How well do first-principles methods describe nitratine (NaNO3)?

C44. Calculations give 16.4 GPa with PET-OMAD-S (machine-learned potential), 14.56 GPa with DFT (PBEsol), 16.7 GPa with DFT (r2SCAN), 19.5 GPa with DFT (LDA) and 12.47 GPa with MACE-MPA-0 (machine-learned potential). Measurements give 12 GPa (by ultrasonic pulse echo, on a single crystal) and 11.97 GPa (ultrasonic).

Longitudinal speed of sound. Calculations give 4.567 km/s with DFT (PBEsol), 4.638 km/s with PET-OMAD-S (machine-learned potential), 4.8 km/s with DFT (r2SCAN) and 4.478 km/s with SevenNet-0 (machine-learned potential). In the lab it is 5.31 km/s (298 K).

Entropy at 300 K. Calculations give 112.7 J/(K mol NaNO3) with DFT (PBEsol) and 110.2 J/(K mol NaNO3) with PET-OMAD-S (machine-learned potential). Experiment gives 116.3 J/(mol K) (standard entropy, 298 K), 116 J/(mol K) (standard entropy, 298.15 K, evaluated compilation) and 116 J/(mol K) (standard entropy, 298 K).

Bulk modulus. Calculations give 32 GPa with DFT (r2SCAN), 27.54 GPa with SevenNet-0 (machine-learned potential), 36 GPa with r²SCAN+rVV10, 39.69 GPa with DFT (LDA), 28 GPa with hybrid DFT (HSE06), 25 GPa with DFT (PBE), 28.87 GPa with DFT (PBEsol), 28.28 GPa with PET-OMAD-S (machine-learned potential) and 25.23 GPa with MACE-MPA-0 (machine-learned potential). In the lab it is 26.7 GPa, 25.8 GPa (nitratine, single crystal, diamond-anvil single-crystal XRD) and 26.2 GPa.

C11. Calculations give 62.44 GPa with DFT (PBEsol), 60.12 GPa with PET-OMAD-S (machine-learned potential), 83.38 GPa with DFT (LDA), 50.96 GPa with MACE-MPA-0 (machine-learned potential) and 69.7 GPa with DFT (r2SCAN). Experiment gives 54.6 GPa (nitratine, single crystal, 298 K), 56.8 GPa (by ultrasonic pulse echo, on a single crystal) and 56.81 GPa (ultrasonic).

Cohesive energy. Calculations give 3.94 eV/atom with r²SCAN+rVV10, 3.88 eV/atom with DFT (r2SCAN), 4.1 eV/atom with DFT (PBE) and 3.56 eV/atom with the RPA on formation and cohesion (on r²SCAN's orbitals). Measurements give 1795.4 kJ/mol, or 3.7216 eV per atom (298 K).